Simulation summary

Q: What does HSE06+SOC give for hole transport in TiNa₄O₄ (#2) (remark: The holes are so heavy that they may hop rather than move in bands, which the calculation assumes)?
A: The highest power factor over relaxation time (300 K) is 5.5 ×10¹⁰ W/(m K² s), the highest power factor over relaxation time (600 K) is 7.0 ×10¹⁰ W/(m K² s) and the highest power factor over relaxation time (900 K) is 7.3 ×10¹⁰ W/(m K² s).

Q: What does r2SCAN+rVV10 with HSE06 band edges give for an antifluorite Ir₂P(100)/rhombohedral MgB₉N(0001) stack (remark: this method failed a lab check: a barrier's change between two metals on one substrate)?
A: The electron barrier is 1.38 eV and the hole barrier is 0.98 eV.

Task: estimate the HSE06+SOC result for hole transport in calcium titanate-type Al₂MgO₄.
Answer: Seebeck coefficient at 300 K (doping 1e+18 per cm³) 676 μV/K, Seebeck coefficient at 300 K (doping 1e+19 per cm³) 479 μV/K, Seebeck coefficient at 300 K (doping 1e+20 per cm³) 288 μV/K and Seebeck coefficient at 300 K (doping 1e+21 per cm³) 130 μV/K

Task: estimate the MEAM (force field) result for L10 PtV (+2% uniaxial strain along [001], other dimensions held).
Answer: lowest optical phonon at the zone centre (negative if imaginary) 192.2 cm⁻¹

Q: What does r2SCAN+rVV10 give for In3TeI7 (P3m1)?
A: The field gradient Vzz (In) is -3.10 ×10²¹ V/m², the field gradient's asymmetry (In) is 0.05, the quadrupole coupling size (In) is 57.9 MHz, the highest NQR line (In) is 9.64 MHz, the field gradient Vzz (Te) is -11.6 ×10²¹ V/m² and the field gradient's asymmetry (Te) is 0.00.

Q: What does r2SCAN+rVV10 give for a-Sb₀.₁₅Te₀.₆₅S₀.₂ (remark: a learned potential made the glass)?
A: The density is 5.33 g/cm³.

Task: estimate the PBEsol0 result for chalcopyrite CdSiAs₂ (#122) (at 2 GPa).
Answer: calculated smallest direct gap 2.204 eV
Measurements on CdSiAs2 (I-42d) at ambient pressure find a band gap of 1.6 eV.

Q: What does r2SCAN give for AlGa₂In (#47)?
A: The shear modulus is 13.4 GPa, the Young's modulus is 37.4 GPa, the Poisson ratio is 0.39, the density is 5.91 g/cm³, the hydrostatic bulk modulus is 56.6 GPa and the universal anisotropy index is 2.0.